{"compound": "ErGaO3", "space_group": "P6_3cm, #185", "method": "r²SCAN", "incompressibility [GPa]": 184}
{"compound": "ullmannite-type IrSbSe", "space_group": "P2_13, #198", "method": "a Pourbaix diagram (r2SCAN+rVV10, with tabulated energies of ions and oxides)", "max. dissolved or volatilized atom fraction (O and H not counted, pH 7, E = −0.7 to 0.7 V) [%]": 33, "Pilling–Bedworth ratio for the O-containing solids formed at the material's least stable point from −0.7 to 0.7 V at pH 7": 0.0, "max. ΔG_pbx (pH 7, −0.7 to 0.7 V) [eV/atom]": 0.35}